HSE06@PBE gives tetragonal ZnF₂ (+3% equibiaxial strain in (001)) a calculated band gap of 6.0 eV. As measured, unstrained ZnF2 (P42/mnm) has a band gap of 7.0 eV.
r²SCAN+D4 gives a (010)-oriented Sr₂CN₂Cl₂ surface in C2/m, No. 12 (8.5-Å-thick slab) a calculated band gap of 3.8 eV.
HSE06 gives ilmenite-type ZnGeO₃ in R3̄, No. 148 a calculated band gap of 4.4 eV.
HSE06 gives BaLa₂MgO₅ in I4/mcm, No. 140 a calculated band gap of 5.0 eV.
PBEsol gives CoPtIrAl₃ in P4mm, No. 99 a calculated band gap of 0.0 eV.
HSE06 predicts that RaIBr in F4̄3m, No. 216 has a calculated band gap of 5.1 eV.
HSE06@PBE predicts that GaAlN₂ in P3m1, No. 156 (under biaxial strain of +2% in the (112̄0) plane, other dimensions fixed) has a calculated band gap of 3.8 eV.
PBEsol predicts that Li₂MgIrSi in R3m, No. 160 has a calculated band gap of 0.0 eV.
r2SCAN predicts that IrNbS in Pmn2₁, No. 31 (with the lattice vectors of IrSbS) has a calculated band gap of 0.6 eV.
rSCAN predicts that Al₂BAs₃ in P3m1, No. 156 has a calculated band gap of 0.6 eV.
HSE06@PBE predicts that rock salt CsF has a calculated band gap of 7.5 eV. In experiments on CsF (Fm-3m), the band gap is 9.9 eV (rocksalt).
r²SCAN+rVV10 predicts that Rb₇Au₃W₂O₈ in P4̄2m, No. 111 has a calculated band gap of 0.0 eV.
PBE0@PBE gives wurtzite ZnS in P63mc (-0.75% biaxial strain in the (0001) plane) a calculated band gap of 4.2 eV. Experimentally, unstrained ZnS (2H, P63mc) has a band gap of 3.91 eV (2 K, gap at Gamma).
HSE06 predicts that RbSrBr3 in Pnma has a calculated band gap of 5.7 eV.
r²SCAN+D4 gives Au₃SeBr in R3m, No. 160 a calculated band gap of 2.4 eV.
DD-r²SCANH with spin-orbit coupling gives cubic perovskite SrGeO₃ a calculated band gap of 3.1 eV. Experiment gives it a band gap of 2.7 eV (cubic perovskite).
RPBE predicts that B2 CoGa in Pm3̄m, No. 221 (with the lattice vectors of CoAl) has a calculated band gap of 0.0 eV.
PBE predicts that YNiSb in P6₃mc, No. 186 has a calculated band gap of 0.0 eV.
HSE06 predicts that Pb₃MgTe₂I₄ in P3̄m1, No. 164 has a calculated band gap of 1.7 eV.
LDA gives Si₂SnGe in Pmm2, No. 25 (1:1 superlattice) a calculated band gap of 0.0 eV.
r2SCAN gives LiMg₂P₂ in I4/mmm, No. 139 a calculated band gap of 0.0 eV.
HSE06 gives Rb2KScAs2O6 in P-3m1 a calculated band gap of 4.5 eV.
PBEsol predicts that Os4GeSi3 in R3 has a calculated band gap of 0.4 eV.
TPSS predicts that Al₃NP₂ in P3m1, No. 156 has a calculated band gap of 0.4 eV.